crystal & space group & system & theory & result & measured \\
\hline
CuAu-ordered GaAlN$_2$ & P$\bar{4}$m2, tetragonal & +0.8% isotropic strain within the (001) plane & GW (G₀W₀@PBE) & computed electronic band gap 4.27 eV & - \\
chalcopyrite copper aluminium disulphide & - & - & an optimally tuned hybrid (PBE-based) & short-range HFX fraction α$_{SR}$ (tuned) 26.0 %; ⟨r²⟩ − ⟨r⟩² of the Wannier function used for tuning 2.83 Å² & - \\
cubic boron monoarsenide & F$\bar{4}$3m, cubic & - & TPSS & V/N 13.9 Å³/atom & volume 13.63 Å³/atom (diffraction) \\
Hf2ZrC2N & P3m1 & - & DFT (PBE) & DOS near E$_F$ (about ±0.2 eV) 0.167 states/eV per atom & - \\